ZrPd2Si2 (I4/mmm)
functional: r2SCAN
density of states within about 0.2 eV of the Fermi energy: 0.485 states/eV per atom

LiBiF6 (P42/m)
functional: HSE06
calculated VBM–CBM gap: 5.4 eV

YFe2Si2 (I4/mmm), no spin
functional: r2SCAN
B0: 150 GPa

Co2Ni2Si3Ge (Pm), m/n superlattice, m = 1, n = 1
functional: PBE
mean separation ⟨d⟩ between nickel and its 10 closest neighbors: 2.527 angstrom
mean separation ⟨d⟩ between cobalt and its 10 closest neighbors: 2.503 angstrom

HgAl2S4 (I-4)
functional: HSEsol
magnetic moment per atom: 0.0 μB/atom

cristobalite-type BPO4 (I-4), wavelength: 532
functional: at 532 nm, r2SCAN carried to HSE06's gap by Miller's rule
largest effective nonlinear optical coefficient d_eff under phase matching at 532 nm: 0.00 pm/V
phase-matched second-harmonic figure of merit d_eff²/n³ at a fundamental wavelength of 532 nm: 0.00 pm²/V²
d_powder(532 nm): 0.66 pm/V
d_max (all polarizations parallel, 532 nm): 0.90 pm/V

rocksalt RbH (Fm-3m)
functional: PBE
Poisson's ratio (Voigt–Reuss–Hill average): 0.200
longitudinal wave velocity of the polycrystalline aggregate: 2.962 km/s
transverse elastic wave velocity in the polycrystal: 1.815 km/s
elastic Debye temperature θD: 197.2 K

rocksalt CaSe, ion: Ca, by: vacancy
functional: the learned potential PET-MAD (on structures that it relaxed and DFT didn't)
activation energy for Ca vacancy hopping (machine-learned force field): 1.74 eV
Ca vacancy migration barrier for 3D diffusion (machine-learning potential): 1.74 eV

rock-salt NaBr (Fm-3m), at 6 GPa
functional: PBE
elastic constant C44: 10.38 GPa
Poisson's ratio (Voigt–Reuss–Hill average): 0.321
longitudinal wave velocity of the polycrystalline aggregate: 4.278 km/s
transverse elastic wave velocity in the polycrystal: 2.198 km/s
elastic Debye temperature θD: 259.0 K
experiment: NaBr (Fm-3m) at ambient pressure: transverse speed of sound = 1.89 km/s (at 298 K), Debye temperature = 225 K (from elastic constants at 4.2 K); NaBr (NaCl structure, Fm-3m) at ambient pressure: C44 = 9.9 GPa (single crystal, 298 K, adiabatic, ultrasonic); NaBr (cubic, Fm-3m) at ambient pressure: Poisson's ratio = 0.26 (293 K, polycrystal average from single-crystal data); NaBr (rock salt, Fm-3m) at ambient pressure: longitudinal speed of sound = 3.355 km/s (295 K, Hill average of single-crystal elastic constants, ultrasonic pulse)

antifluorite Na2Te, P = 4.5 GPa
functional: PBEsol
lowest zone-center optical phonon frequency (negative if imaginary): 184.4 cm-1
orientation-averaged phonon thermal conductivity at 300 K: 7.420 W/(m K)
κl,avg (300 K, no isotope scattering): 7.592 W/(m K)

Au3AsSe3 (R3c)
functional: r2SCAN+rVV10
lowest zone-centre optical mode frequency: 28 cm-1
wavenumber of the highest vibrational mode at the Brillouin zone center with TO–LO splitting: 248 cm-1

AlPO4 (Cc)
functional: r2SCAN+rVV10
static εr: 4
experiment: AlPO4 (phase not stated): static permittivity = 3 (microwave dielectric ceramic)

CsKHCl (P4mm), neutral Va_H defect, supercell size: 32 atoms, reference: pure elements
functional: PBEsol+D3(BJ)
remark: doubtful: it includes the strain energy of another functional's geometry
ΔEf: 1.4 eV

LiMg2Au (Fm-3m)
functional: PBEsol
magnetic moment per atom: 0.0 μB/atom

Sr4CaPtHg2 (Fmmm)
functional: r2SCAN
average volume per atom: 34 Å3/atom

cubic Cs2AgSbCl6, (111)-plane biaxial strain: +1.2%
functional: PBEsol
hole eff. mass (directional harmonic avg.): 0.374 m_e
energy relative to the unstrained structure: 0.889 meV atom⁻¹
mean in-plane stress σ∥ (positive = tensile): 0.445 GPa

HfGe2SiO8 (C2/m)
functional: PBEsol
hole eff. mass (directional harmonic avg.): 1.544 m_e

MoSiAs (P4/nmm), Al_Si defect, 1 of 8 replaced
functional: PBE
energy of substitution: -0.2 eV

BaAg2S2 (P-3m1)
functional: r2SCAN+rVV10
electron effective mass for density of states calculations: 0.21 m_e
smallest principal value of the conduction-band effective mass tensor: 0.21 m_e
electron effective mass in the heaviest direction: 0.24 m_e
splitting between the lowest and next conduction bands at the conduction band minimum: 1.78 eV
hole DOS mass: 1.53 m_e
smallest principal effective mass of holes: 0.69 m_e

SrCu4CTe (R3m)
functional: PBE
density of states within about 0.2 eV of the Fermi energy: 0.345 states/eV per atom

2H-TaTe2
functional: optB86b-vdW
D_calc: 9.15 g cm⁻³
energy above the convex hull of competing phases: 37 meV atom⁻¹
DOS(EF): 0.90 per eV per atom
experiment: TaTe2 (monoclinic, C2/m): density = 9.4 g/cm³ (298 K)

Rb2MgCrCl6 (I4/mmm)
functional: r2SCAN+U+rVV10
D_calc: 3.06 g cm⁻³
energy above the convex hull of competing phases: 14 meV atom⁻¹

RhAuAl2 (Fm-3m)
functional: r2SCAN
calculated VBM–CBM gap: 0.0 eV

NaGa5Ge (P4/nmm)
functional: r2SCAN+rVV10
formation energy from the elements: 0.0 eV/atom